crystal & space group & system & theory & remark & result & experiment \\
\hline
CrNiRu & P2_1/m, no. 11 & - & r2SCAN meta-GGA & - & field gradient Vzz (Cr) 0.76 ×10²¹ V/m²; field gradient's asymmetry (Cr) 0.02; quadrupole coupling size (Cr) 2.74 MHz; highest NQR line (Cr) 1.37 MHz; field gradient Vzz (Ni) -1.64 ×10²¹ V/m²; field gradient's asymmetry (Ni) 0.18 & - \\
CrVO4 & Pnc2 & - & r2SCAN+U with independent particles and r2SCAN+U's gap, where absorption reaches 1 per μm & by direct transitions alone, 0.28 eV above the indirect gap & photon energy at which absorption reaches 1 per μm 1.13 eV & - \\
Y2TeO6 & P2_12_12_1, no. 19 & - & r2SCAN meta-GGA & - & distance to the next valence band 0.00 eV & - \\
NiCu2Al3 & P-3m1, no. 164 & - & DFT (PBEsol) & - & resistivity at 300 K 7.1 μΩ cm & - \\
K2NdIO6 & Fm-3m, no. 225 & - & r2SCAN meta-GGA & 4f levels left out & theoretical least direct gap 3.12 eV; theoretical band gap with spin-orbit coupling 3.09 eV; theoretical least direct gap with spin-orbit coupling 3.12 eV & - \\
W2NiB2 & Immm, no. 71 & - & r2SCAN meta-GGA & - & net magnetic moment 0.00 μB per atom & - \\
SnZn4Se5 & Imm2, no. 44 & - & HSE06 hybrid DFT & - & theoretical band gap 1.41 eV & - \\
chalcopyrite BeSiAs2 & - & (101) slab, terminated by a half-occupied layer of As, with Be beneath, from the bulk band edges & r2SCAN meta-GGA & - & surface ionization energy 4.90 eV & - \\
Cu2ZnSiS4 & Pmn21 & Cu on Zn's site & DD-RSH-CAM & - & transition level above valence band (0/-1) 0.94 eV; transition level below conduction band (0/-1) 2.36 eV & - \\
Bi4O3(BO3)2 & P2_1/c, no. 14 & - & HSE06 hybrid DFT & - & theoretical band gap 4.00 eV & band gap = 3.02 eV \\
Rb2Na3Lu5O10 & R-3m, no. 166 & - & r2SCAN meta-GGA & - & density 7.37 g/cm³; energy above competing phases 14 meV/atom; cohesive energy 5.74 eV/atom & - \\
cubic perovskite CsHgCl3 & - & - & r2SCAN+rVV10 & - & interband ε2 (3 eV) 1.2; interband ε2 (5 eV) 1.9 & - \\
Ba2Cu2Cd2S5 & C2/m & Cu vacancy & HSE06 hybrid DFT & further charges may be stable & transition level above valence band (0/-1) 0.06 eV; transition level below conduction band (0/-1) 2.14 eV & - \\
Cs2Hg3Sn2S8 & P-1, no. 2 & - & r2SCAN+rVV10 & - & elastic constant (C11) 43.5 GPa; elastic constant (C12) 15.1 GPa; elastic constant (C13) 14.3 GPa; elastic constant (C22) 31.4 GPa; elastic constant (C23) 12.4 GPa; elastic constant (C33) 33.7 GPa & - \\
Sc3ZnC & Imma, no. 74 & - & r2SCAN meta-GGA & - & theoretical band gap 0.00 eV & - \\
MgFeSn2 & Cmcm, no. 63 & - & r2SCAN meta-GGA & - & electrons per atom (filled shells, Fe 3d) 7.0; band centre from the Fermi level (filled shells, Fe 3d) -2.18 eV; electrons per atom (filled shells, Sn 5s) 1.5; band centre from the Fermi level (filled shells, Sn 5s) -7.48 eV; electrons per atom (filled shells, Sn 5p) 3.1; band centre from the Fermi level (filled shells, Sn 5p) -3.44 eV & - \\
ZrBeAsP & Cc & - & r2SCAN meta-GGA & - & net magnetic moment 0.00 μB per atom & - \\
Cu2O & Fd-3m, no. 227 & - & SevenNet-0 (machine-learned potential) & - & volume 25.0 Å³ per atom & Cu2O (Pn-3m): volume = 12.97 Å³/atom (diffraction) \\
ZnPuF5 & C2/c, no. 15 & - & r2SCAN+U & - & net magnetic moment 0.00 μB per atom & - \\
La2CuInSe5 & Pnma & - & r2SCAN shifted to the HSE06 gap & - & theoretical onset above band gap 0.22 eV; onset of direct absorption at 10 per μm 2.32 eV; direct absorption at 589 nm 5.2 per μm; efficiency of an ideal solar cell 0.5 μm thick by direct absorption 26.2 % & - \\
MgCN2 & I-42d, no. 122 & - & DFT (PBEsol) & - & formation energy -0.57 eV per atom & MgCN2 (R-3m): formation enthalpy = -252.3 kJ/mol, or -0.6537 eV/atom \\
ScMgSb & P4/nmm, no. 129 & - & r2SCAN meta-GGA & - & elastic constant (C11) 93.0 GPa; elastic constant (C12) 16.6 GPa; elastic constant (C13) 43.4 GPa; elastic constant (C33) 132 GPa; elastic constant (C44) 27.9 GPa; elastic constant (C66) 28.7 GPa & - \\
Mn4AlSiC2 & P-6m2, no. 187 & - & r2SCAN meta-GGA & - & field gradient Vzz (C) 0.42 ×10²¹ V/m²; field gradient's asymmetry (C) 0.00 & - \\
Zr5Ti5Ge6 & Amm2, no. 38 & - & r2SCAN meta-GGA & - & unscreened plasma energy of free electrons 2.48 eV; least unscreened plasma energy over polarisations 2.14 eV; lowest plasmon 17.85 eV; sunlight absorbed by an opaque piece 48 %; daylight through a 10 nm film 20 %; width of hyperbolic range 0.00 eV & - \\